DFT results

When Li3LuF6 (space group P-31c) is calculated with DFT-r2SCAN, the calculated smallest direct gap is 7.73 eV.
We ran DFT-HSE06 on BiCdO$_2$Cl (space group Cmcm) and found that its calculated smallest direct gap is 3.05 eV.
We ran DFT-r2SCAN on TlCrCl$_3$ (space group C2/c) and found that its calculated smallest direct gap is 1.22 eV.
When NiMnI$_2$ (space group P$\bar{4}$m2) is calculated with DFT-HSE06, the calculated smallest direct gap is 1.65 eV.
When Cu$_2$HgSiTe$_4$ (space group P$\bar{4}$2m) is calculated with DFT-HSE06, the calculated smallest direct gap is 0.59 eV.
We ran DFT-HSE06 on NaLiTeO$_4$ (space group P2/c) and found that its calculated smallest direct gap is 3.93 eV.
We ran DFT-HSE06 on PdUO$_4$ (space group I4/mmm) and found that its calculated smallest direct gap is 1.75 eV.
We ran DFT-HSE06 on K$_2$SeBr$_6$ (potassium hexabromoselenate) (space group P4/mnc) and found that its calculated smallest direct gap is 2.83 eV.
We ran DFT-PBE on IrPS (space group Pmn2$_1$) and found that its calculated smallest direct gap is 1.60 eV.
When LiNbNi$_2$Sb$_2$ (space group I$\bar{4}$2d) is calculated with DFT-HSE06, the calculated smallest direct gap is 0.88 eV.
We ran r2SCAN+U on ScNbO4 (space group P4/nbm) and found that its calculated smallest direct gap is 3.78 eV. In the lab, ScNbO4 (P2/c) shows an optical gap of 4.8 eV (from a fit with excitons, not a Tauc plot, at room temperature, by diffuse reflectance, on a powder).
We ran HSE06+D3 on CuTe2I (space group P1) and found that its calculated smallest direct gap is 1.39 eV, its density ρ is 6.35 g/cc and its signed distance to the hull of all other phases (positive above) is 61 meV per atom. Measurements on CuTe2I (P21/c) find an optical gap of 1.2 eV (single crystal, 298 K, spectral reflectance).
When Zr2PNI2 (space group P21/m) is calculated with DFT-HSE06, the calculated smallest direct gap is 1.21 eV.
When ordered AuI$_{0.5}$Br$_{0.5}$ (space group Cmme) is calculated with DFT-HSE06, the calculated smallest direct gap is 2.25 eV.
We ran DFT-HSE06 on trigonal I6Li2Pd (space group P-31m) and found that its calculated smallest direct gap is 1.35 eV.
We ran DFT-HSE06 on GeF$_2$ (germanium difluoride) (space group I$\bar{4}$) and found that its calculated smallest direct gap is 4.43 eV.
When SbPO4 (space group P21/m) is calculated with DFT-HSE06, the calculated smallest direct gap is 5.82 eV.
We ran DFT-HSE06 on ordered Ba$_{0.25}$Sr$_{0.75}$O$_2$ (space group Cmmm) and found that its calculated smallest direct gap is 4.38 eV.
When alpha-calcium hydride is calculated with DFT-HSE06, the calculated smallest direct gap is 4.87 eV.
We ran DFT-r2SCAN on Na$_3$Nb$_2$O$_2$(PO$_4$)$_3$ (space group Cc) and found that its calculated smallest direct gap is 2.93 eV.
We ran DFT-HSE06 on TlC$_4$N$_3$ (thallium tricyanomethanide) (space group P$\bar{1}$) and found that its calculated smallest direct gap is 4.02 eV.
We ran DFT-PBE on CsGaCl4 (space group Ccce) and found that its calculated smallest direct gap is 4.46 eV.
We ran r2SCAN+U on NiHfO$_2$F$_2$ (space group I4$_1$md) and found that its calculated smallest direct gap is 3.93 eV.
We ran r2SCAN+rVV10 on clinopyroxene CaCoSi$_2$O$_6$ and found that its calculated smallest direct gap is 1.61 eV.
When Ba$_3$CaMn$_3$O$_9$ (space group P$\bar{6}$m2) is calculated with r2SCAN+U, the calculated smallest direct gap is 1.66 eV.
When post-perovskite CaPtO$_3$ is calculated with DFT-HSE06, the calculated smallest direct gap is 3.21 eV.
We ran DFT-PBEsol on KY$_2$CuS$_4$ (space group Cmcm) and found that its calculated smallest direct gap is 1.01 eV.
We ran DFT-HSE06 on NaCaScF$_6$ (space group P$\bar{6}$) and found that its calculated smallest direct gap is 8.85 eV.
When Li$_2$ThN$_2$ (space group P$\bar{3}$m1) is calculated with HSE06+D3, the calculated smallest direct gap is 3.46 eV, the density ρ is 7.39 g/cc and the signed distance to the hull of all other phases (positive above) is -91 meV per atom. In experiments on Li2ThN2 (P-3), the density is 6.98 g/cm³ (X-ray density).
When NaTl$_2$InF$_6$ (space group Fm$\bar{3}$m) is calculated with DFT-HSE06, the calculated smallest direct gap is 5.60 eV, the density ρ is 6.51 g/cc and the signed distance to the hull of all other phases (positive above) is -19 meV per atom.
We ran DFT-HSE06 on CsMgAuS$_2$ (space group Cmme) and found that its calculated smallest direct gap is 3.04 eV.
When LaBiN$_2$ (space group C2/c) is calculated with DFT-HSE06, the calculated smallest direct gap is 1.36 eV.